Calculations on La3Zn4Al2 (C2/m) with r2SCAN meta-GGA yield a theoretical band gap of 0.00 eV.

With r2SCAN meta-GGA, we obtain for Zr3RhPt2Al3 (P-62m) an electrons per atom (filled shells, Zr 4d) of 2.9, a band centre from the Fermi level (filled shells, Zr 4d) of -2.63 eV, an electrons per atom (filled shells, Rh 4d) of 8.4, a band centre from the Fermi level (filled shells, Rh 4d) of -3.06 eV, an electrons per atom (filled shells, Pt 5d) of 8.8 and a band centre from the Fermi level (filled shells, Pt 5d) of -4.24 eV.

With r2SCAN meta-GGA, we obtain for monoclinic Zn5Pd2 (C2/c) an electrons per atom (filled shells, Pd 4d) of 9.6, a band centre from the Fermi level (filled shells, Pd 4d) of -3.43 eV, an electrons per atom (filled shells, Zn 3d) of 10 and a band centre from the Fermi level (filled shells, Zn 3d) of -7.68 eV.

Calculations on Rb2NpPuSe4 (P2/m) with r2SCAN+rVV10 shifted to the HSE06 gap yield a refractive index at 589 nm (nearly perpendicular to the ab plane) of 2.28, a refractive index at 589 nm (along b) of 2.74 and a refractive index at 589 nm (at 5° from a) of 3.23.

With r2SCAN+SOC, we obtain for orthorhombic Sn6IrCu2Rh3Ba3 (F222) (remark: doubtful: it includes the strain energy of another functional's geometry) a formation energy of -0.49 eV/atom.

Calculations on the triclinic Fe3Ca2O8 (01-1) surface (P-1) (outermost layer O, subsurface O and Ca) with r2SCAN+U yield a moment within spheres of topmost atoms (Fe) of 2.94 μB.

With r2SCAN meta-GGA, we obtain for Y2Cu4ZnSi3 (P-4m2) a unscreened plasma energy of free electrons of 5.11 eV, a least unscreened plasma energy over polarisations of 4.68 eV, a lowest plasmon of 15.39 eV, a plasmonic quality −ε1/ε2 at 633 nm of 0.08, a sunlight absorbed by an opaque piece of 42 % and a daylight through a 10 nm film of 37 %.

With r2SCAN meta-GGA, we obtain for tetragonal Rh5Zr4Mg (P4/mmm) an interband ε2 (3 eV) of 13 and an interband ε2 (5 eV) of 12.

With HSE06+BSE, we obtain for titania-B a binding energy of the lowest direct exciton of 0.535 eV, an energy of the lowest bright exciton of 4.032 eV and a refractive index at 589 nm with excitons of 2.455. Experiment gives TiO2 (anatase, I41/amd) a refractive index of 2.55 (in air). Experiment gives TiO2 (rutile, P42/mnm) an exciton binding energy of 4 meV.

With r2SCAN+rVV10, we obtain for C16H20O2P2 (P21/c) a formation energy of -0.13 eV/atom.

With r2SCAN + SOC, we obtain for C14 Be2Fe a spin magnetisation of 0.96 T. As measured, it has a saturation moment per atom of 0.65 μB (magnetization).

Calculations on PbVF6 (P-1) with HSE06 hybrid DFT yield a sizes of the largest moments within atomic spheres (V) of 0.78 μB.

Calculations on orthorhombic AlNi2Y2 (Immm) (lattice parameters set to Er2Ni2Al values) with SevenNet-l3i5 (machine-learned potential) yield a lowest optical phonon at the zone centre (negative if imaginary) of 116.0 cm⁻¹.

With r2SCAN meta-GGA, we obtain for the monoclinic GaRhLa2 (001) surface (P2_1/m) (outermost layer La, subsurface Ga) a work function of 2.43 eV.

Calculations on Nb6Cr7 (R-3m) with r2SCAN meta-GGA yield a hydrostatic bulk modulus of 133 GPa.

With HSE06 hybrid DFT, we obtain for tetragonal MgK2Br2Cl2 (I4/mmm) a theoretical band gap of 5.73 eV.

With HSE06 hybrid DFT, we obtain for tetragonal Ga2ZnCuBa (I-4m2) a bulk modulus of 51 GPa.

Calculations on monoclinic PuLi2SbSe4 (P2/m) with r2SCAN meta-GGA yield a net magnetic moment of 0.00 μB/atom.

With DFT (PBEsol), we obtain for LiNbRuGe (F-43m) a static dielectric constant of 42.8.

With r2SCAN + SOC, we obtain for monoclinic K3BAs2 (C2/c) a undoped conductivity over relaxation time (best conducting, 900 K) of 0.00022 ×10¹⁸ per Ω m s, a undoped conductivity over relaxation time (second, 900 K) of 0.00010 ×10¹⁸ per Ω m s and a undoped conductivity over relaxation time (third, 900 K) of 5.3e-05 ×10¹⁸ per Ω m s.

Calculations on cubic Cu2Ge (Fm-3m) with r2SCAN meta-GGA yield a volume of 14.8 Å³/atom.

Calculations on the 2H-gallium(III) arsenide (21-30) surface with r2SCAN meta-GGA yield a surface energy of 0.64 J/m2. In the lab, GaAs (zinc-blende, F-43m) shows a surface energy of 0.86 J/m² ((110) face).

Calculations on beta-Zr2N2S with HSE06 hybrid DFT yield a theoretical band gap of 1.43 eV. Measurements on Zr2N2S (P63/mmc) find an optical gap of 2.9 eV (film, nanostructure, 99 nm, ellipsometry).

Calculations on cubic ZrMg6O8 (Fm-3m) with GW (G0W0@r2SCAN) yield a theoretical band gap of 7.48 eV.

With r2SCAN meta-GGA, we obtain for orthorhombic Al2ZnIr2CoZr3 (Amm2) a field gradient Vzz (Co) of 9.83 ×10²¹ V/m², a field gradient's asymmetry (Co) of 0.03, a quadrupole coupling size (Co) of 99.9 MHz, a highest NQR line (Co) of 21.4 MHz, a field gradient Vzz (Zn) of 1.59 ×10²¹ V/m² and a field gradient's asymmetry (Zn) of 0.54.

With r2SCAN meta-GGA, we obtain for Ta3N5 (Cmcm) (at 600 K) a cubic forces at classical thermal displacements percent of harmonic of 17, a four phonon percent of heat carrying phonons scattering of 10 and a tunnelling percent of conductivity of 10.

Calculations on rhombohedral calcium arsenide (Ca3As2) (R-3c) with r2SCAN+rVV10 yield a bulk over shear modulus of 2.28, a longitudinal sound speed of 4.72 km/s, a transverse sound speed of 2.48 km/s, a mean sound speed of 2.77 km/s, a Debye temperature of 264 K and a minimum lattice thermal conductivity of 0.55 W/(m K).

With r2SCAN meta-GGA, we obtain for rhombohedral IrBiLi2O6 (R3) a formation energy of -1.28 eV/atom.

With r2SCAN+rVV10 with HSE06 band edges, we obtain for Cr on Ga's site in Ga2SbAs (I-42d) (in the growth that favours it most) a formation energy with Fermi level at valence band top (charge 0) of 1.30 eV, a formation energy with Fermi level at valence band top (charge -1) of 1.87 eV and a formation energy with Fermi level at valence band top (charge -2) of 3.03 eV.

Calculations on the (210) surface of MgS (F-43m) (ending in half a plane of S over Mg, from the bulk band edges) with r2SCAN meta-GGA yield a surface electron affinity of 2.85 eV.

With r2SCAN+rVV10, we obtain for the tetragonal Al2ZnGeSb4 (113) surface (P-42m) a surface energy of 0.76 J/m2.

With r2SCAN with HSE06 band edges, we obtain for epitaxial ZrO2 on Si(001), with 2 added O atoms (remark: this method failed its lab check) a hole barrier of 3.67 eV and a photoemission threshold of 1.36 eV.